Simulation summary

formula & space group & method & result & measured \\
\hline
orthorhombic SiSe & No. 36 & r2SCAN & refractive index for light polarized along the a axis 2.884; refractive index for light polarized along the b axis 2.423; index of refraction for c-polarized light 2.957 & - \\
tetragonal MgCdZn$_2$Te$_4$ & No. 121 & r2SCAN and r2SCAN+rVV10 & n$_o$ 2.630; index of refraction for c-polarized light 2.624 & - \\
hexagonal Ga$_2$S$_3$ & - & r2SCAN & n$_o$ 2.327; index of refraction for c-polarized light 2.357 & - \\
3R-MoSe$_2$ & - & r2SCAN & n$_o$ 4.009; index of refraction for c-polarized light 2.621 & MoSe2 (2H, P63/mmc): refractive index 4.8 (at 630 nm, Kramers-Kronig reflectivity); MoSe2 (layered, uniaxial, P63/mmc): refractive index 4.21 (at 1550 nm, in the basal plane, spectroscopic ellipsometry) \\
Li3(N2H4)(BH4)3 & P21 & r2SCAN & refractive index for light polarized along the b axis 1.546; refractive index with the optical electric field at polar angle 51° from the z-axis and azimuthal angle 0° from the x-axis 1.559; refractive index with the optical electric field at polar angle 39° from the z-axis and azimuthal angle 180° from the x-axis 1.565 & - \\
rhombohedral Cu$_3$TaTe$_3$Se & No. 160 & r2SCAN & n$_o$ 2.916; index of refraction for c-polarized light 2.829 & - \\
tetragonal Sr$_4$BiNTe & No. 107 & r2SCAN and r2SCAN+rVV10 & n$_o$ 2.722; index of refraction for c-polarized light 2.613 & - \\
PNF2 & Cmc21 & r2SCAN & refractive index for light polarized along the a axis 1.415; refractive index for light polarized along the b axis 1.477; index of refraction for c-polarized light 1.640 & PNF2 (P21/c): refractive index 1.43 (at 589 nm, middle principal value); PNF2 (monoclinic, P21/c): refractive index 1.463 (single crystal, greatest principal value) \\
trigonal HfSeS & No. 156 & r2SCAN and r2SCAN+rVV10 & n$_o$ 3.217; index of refraction for c-polarized light 2.286 & - \\
orthorhombic Bi$_3$GaO$_6$ & No. 36 & r2SCAN & refractive index for light polarized along the a axis 2.411; refractive index for light polarized along the b axis 2.336; index of refraction for c-polarized light 2.364 & - \\
monoclinic MgIn$_2$Te$_2$Se$_2$ & No. 5 & r2SCAN & refractive index with the optical electric field at polar angle 5° from the z-axis and azimuthal angle 0° from the x-axis 2.556; refractive index for light polarized along the b axis 2.596; refractive index with the optical electric field at polar angle 85° from the z-axis and azimuthal angle 180° from the x-axis 2.667 & - \\
orthorhombic Ag$_2$AsOF$_5$ & No. 44 & r2SCAN & refractive index for light polarized along the a axis 1.514; refractive index for light polarized along the b axis 1.553; index of refraction for c-polarized light 1.554 & - \\